Calculated properties

Bi at the S position (BiS) in 2H-WS₂ (P6₃/mmc) was studied in HSE06, where its ZPL energy for electron capture by the 0 charge state equals 1.34 eV, its reorganisation energy λ for electron capture by a centre of charge 0 equals 0.09 eV, its average phonon energy for electron capture in charge state 0 equals 22 meV, its lower bound on the Huang–Rhys factor S for electron capture in charge state 0 equals 4.3, its classical barrier height E_b for radiationless electron capture at defect charge 0 equals 4.11 eV and its peak emission energy E_em for electron capture at charge 0 (if radiative) equals 1.25 eV.
Within r²SCAN shifted to the HSE06 gap, tetragonal NaTlCaF₆ (P4₂nm) is found to have an ordinary refractive index at 589 nm of 1.47 and a n (E ∥ c, λ = 589 nm) of 1.51.
Within r2SCAN, orthorhombic Ni₈PtGe₂ (Immm) is found to have an average net Bader charge per Ni atom of 0.05 e, an average net Bader charge per Pt atom of -0.67 e and an average net Bader charge per Ge atom of 0.15 e.
Within HSE06, Zr at the Bi position (ZrBi) in tetragonal Bi₂O₃ (P4̄2₁c) is found to have a trap level E_t − E_v (1+/0) of 2.68 eV and a donor ionization energy (1+/0) of 0.00 eV.
Within r²SCAN with HSE06 band edges, Mg at the Sc position (MgSc) in rhombohedral KScO₂ (R3̄m) (remark: further charges may be stable) is found to have a photoluminescence linewidth at 300 K for recombination of a conduction-band electron with the defect in charge state 0 of 0.68 eV.
Within r²SCAN + spin-orbit coupling, hole carriers in rock salt DySb (remark: The undoped crystal's own electrons and holes change the coefficient by 10 μV/K or more up to 10²¹ per cm³ at 300 K, up to 10²¹ at 600 K and up to 10²¹ at 900 K, and the second set's often at heavier doping and lower temperature too. Those values, of which some even have their sign reversed, hang on the overlap, and on giving electrons and holes the same relaxation time. r2SCAN can close a real gap. In the DFT code and without spin-orbit coupling, HSE06 gives these bands no gap) is found to have a maximum PF/τ at 300 K of 0.067 ×10¹⁰ W/(m K² s), a maximum PF/τ at 600 K of 0.36 ×10¹⁰ W/(m K² s) and a maximum PF/τ at 900 K of 1.0 ×10¹⁰ W/(m K² s).
The (101) facet of tetragonal SrCuF₄ (I4/mcm) (F-terminated, with Sr beneath and, on the other side, F-terminated, with Cu beneath) was studied in r2SCAN, where its surface energy γ̄ (mean of top and bottom surfaces) equals 0.66 J m⁻², its occupied surface-state energy relative to the VBM equals 0.13 eV, its offset of the empty surface band minimum below the bulk CBM equals 0.32 eV and its mean direction-averaged surface stress (tensile positive) equals 0.2 N/m.
Within r2SCAN, orthorhombic RbLaNb₂O₇ (Imma) (remark: has imaginary modes; without LO-TO splitting) is found to have a top zone-centre optical mode of 940 cm^-1. In experiments on RbLaNb2O7 (P4/mmm), the highest zone-centre phonon is 930 cm⁻¹ (powder, Raman).
triclinic C₁₅H₁₉NO₅ (P1̄) was studied in r²SCAN+rVV10, where its hull distance equals 244 meV per atom, its cohesive energy E_c equals 4.72 eV atom⁻¹ and its mass per unit volume equals 1.43 g/cm^3.
Within r²SCAN+rVV10, In2S5 (C2/c) is found to have a formation enthalpy of -0.47 eV atom⁻¹.
orthorhombic NdBi₃O₄Br₄ (Amm2) was studied in r²SCAN+rVV10, where its Bi–O nearest-neighbor distance equals 2.25 Å, its Nd–O nearest-neighbor distance equals 2.38 Å, its Nd–Br nearest-neighbor distance equals 3.09 Å and its Bi–Br nearest-neighbor distance equals 3.19 Å.
monoclinic BaAgScS₃ (P2₁/m) (absolute temperature 300 K) was studied in r2SCAN, where its frequency below which phonons contribute 50% of κ_L equals 31 cm^-1 and its frequency below which phonons contribute 90% of κ_L equals 153 cm^-1.
Within r2SCAN, orthorhombic Co₆ZnAl₅ (Cmmm) is found to have an ω_p of 3.70 eV, a root mean square (RMS) electron velocity on the Fermi surface of 5.65 ×10⁵ m/s, a ρ·λ of 23.4 ×10⁻¹⁶ Ω m², a minimum unscreened plasma frequency of 3.64 eV, a largest principal value of ω_p of 3.78 eV and a product of bulk resistivity and mean free path (ρ_0λ) along the optimal axis of 21.7 ×10⁻¹⁶ Ω m².
Within vdW-DF-cx, L21 MnFe₂Ge is found to have a N(E) within ~0.2 eV of E_F of 1.036 states/eV per atom, an average v_F of 1.362 10⁵ m/s, a spin polarisation in the vicinity of the Fermi level of 94.94 % and a maximum site-projected spin moment of 2.534 μ_B.
tetragonal HfSi₃C₄ (P4̄m2) (constrained to the TiSi₃C₄ lattice) was studied in PBEsol, where its lowest zone-centre optic mode frequency (negative when imaginary) equals 109.3 cm^-1.
trigonal Ca₃Mg₂Au₂P₄ (P3̄m1) was studied in r2SCAN, where its Ca 3d partial density of states at the Fermi level per eV per Ca atom equals 0.007, its Au 5d partial density of states at the Fermi level per eV per Au atom equals 0.010 and its P 3p partial density of states at the Fermi level per eV per P atom equals 0.015.
rhombohedral NbSeS (R3m) was studied in r²SCAN+rVV10, where its net magnetization equals 0.00 μB per atom.
Within r2SCAN, tetragonal CaPd₂O₄ (I4₁/a) is found to have a formation enthalpy of -1.31 eV atom⁻¹.
Within r²SCAN+rVV10 with HSE06 band edges, a cubic PbTiO₃(110)/trigonal BaMg₂P₂(0001) stack is found to have a valence band lineup (PbTiO₃ measured from BaMg₂P₂) of -1.81 eV and a conduction band lineup (PbTiO₃ measured from BaMg₂P₂) of -0.859 eV.
Within r²SCAN+rVV10, monoclinic SrCe₅P₆ (C2/m) is found to have a Ce–P nearest-neighbor distance of 2.87 Å and a Sr–P nearest-neighbor distance of 3.06 Å.
tetragonal FeThF₆ (I4/mmm) was studied in r²SCAN+U, where its density-of-states mass of conduction electrons equals 1.2 m_0, its effective density of states at the conduction band edge at 300 K equals 3.3e+19 cm⁻³, its energy distance to the next-lowest conduction band with the same spin orientation equals 0.01 eV, its E_CBM(opposite spin) − E_CBM equals 0.12 eV, its effective mass of holes equals 25 m_0 and its valence band DOS mass equals 15 m_0.
monoclinic TaW₅ (C2/m) was studied in r2SCAN, where its average net Bader charge per Ta atom equals 0.79 e and its average net Bader charge per W atom equals -0.16 e.
tetragonal SrSn₂Bi (P4/mmm) was studied in r²SCAN+rVV10, where its small-sphere absorption in water over the 400–700 nm range equals 13 μm²/μm³ and its small-sphere absorption in water over the 700–1350 nm range equals 2.2 μm²/μm³.
Within RPA+ on r²SCAN's orbitals, In migration by the interstitial mechanism in CdTe (zinc-blende, charge +1) (remark: this method missed its lab check) is found to have an E_m (3D) of 0.78 eV.
Within the learned potential PET-MAD, at its own relaxed structure and not DFT's, trigonal Nb₂SeO₇ (P3) is found to have a volume V after geometry optimisation with a machine-learned force field of 17.25 Å3/atom, a MLFF-predicted E_form after MLFF relaxation of -2.132 eV atom⁻¹ and a formation energy with respect to competing phases, with relaxations and energies from the same ML interatomic potential of 104 meV per atom.
Within r2SCAN, monoclinic RbNaTiO₃ (C2/c) is found to have a hull distance of 0.0 meV per atom, a cohesive energy E_c of 5.17 eV atom⁻¹ and a mass per unit volume of 3.80 g/cm^3.
Within r2SCAN, tetragonal CaPt₂Zn₄ (P4₂/mnm) is found to have a principal EFG component V_zz at the Ca site of 1.64 ×10²¹ V/m², a η_Q(Ca) of 0.58, a Ca quadrupolar coupling magnitude of 1.62 MHz, a highest ν_NQR(Ca) of 0.334 MHz, a principal EFG component V_zz at the Zn site of 6.31 ×10²¹ V/m² and a η_Q(Zn) of 0.24.
Within r2SCAN, tetragonal Ca₂Pt₅Cu₂In (P4/mbm) is found to have a formation enthalpy of -0.70 eV atom⁻¹.
Within r2SCAN, rhombohedral YNiAuZn (R3m) (under biaxial strain of +2.25% in the (0001) plane, other dimensions fixed) is found to have a calculated VBM–CBM gap of 0.00 eV.
cubic Co₂MnSi(110) covered by tetragonal NbP(001) was studied in r²SCAN+rVV10, where its minimum atom–atom distance between film and substrate equals 2.46 Å.
Within vdW-DF3-opt1, the (100) facet of tetragonal Ta₂AuAl (I4/mmm) (thickness t = 7.8 Å) is found to have a workfunction of 4.35 eV.
Within r2SCAN, rhombohedral Ti₂NbC (R3̄m) is found to have an optical dielectric constant (real part, 633 nm) of 1.3 and an imaginary relative permittivity (2nk) at 633 nm of 17.